Calculated properties

Within hybrid DFT (HSE06), Ba5Sb2O2 [P4/mmm] is found to have a computed band gap of 0.87 eV. Within HSE06+D3, a 2D form of BSe is found to have a computed band gap of 3.52 eV. Within hybrid DFT (HSE06), NaAgAlF6 [P42nm] is found to have a computed band gap of 2.50 eV. Within DFT-PBEsol, Hg7S2Se2Te3 [R3m] is found to have a computed band gap of 0.00 eV. Within hybrid DFT (HSE06), CaNpF6 [Fm-3m] is found to have a computed band gap of 4.24 eV. CaLa3Al8 [P3m1] was studied in HSEsol, where its computed band gap equals 0.00 eV. Sr6AuZn2 [C2/m] was studied in DFT (r2SCAN), where its computed band gap equals 0.00 eV. Within hybrid DFT (HSE06), La2AuGe [Amm2] is found to have a computed band gap of 0.00 eV. cubic Hf3N4 [I-43d] (+3% uniaxial strain along [110], other dimensions held) was studied in GW (G0W0@r2SCAN), where its computed band gap equals 1.62 eV. Experiment gives unstrained Hf3N4 (I-43d) a band gap of 1.8 eV (at an unstated temperature, by x-ray absorption and emission). Within hybrid DFT (HSE06), C7H7ClCuNO2 [P21/c] is found to have a computed band gap of 2.56 eV. Within PBEsol+DMFT, TaCrN(10-10) surface [P31m] (slab thickness = 17.5 Å) is found to have a computed band gap of 0.00 eV. hexagonal La2O3 [P-3m1] (+1% strain applied along the [1-100] axis) was studied in LDA (VWN), where its computed band gap equals 3.69 eV. Measurements on unstrained La2O3 (P-3m1) find a band gap of 6.0 eV. Within r2SCAN+rVV10, C12H10Br2Se2 [P21] is found to have a computed band gap of 1.67 eV. Within hybrid DFT (HSE06), Sr2IrPtSi2 [P-4m2] ([100], [001] shear strain component = +1.8%) is found to have a computed band gap of 0.00 eV. C16H12BrMnN2O3S [P-1] was studied in hybrid DFT (HSE06), where its computed band gap equals 2.36 eV. RbNa2Au3P2 [R-3m] was studied in hybrid DFT (HSE06), where its computed band gap equals 0.83 eV.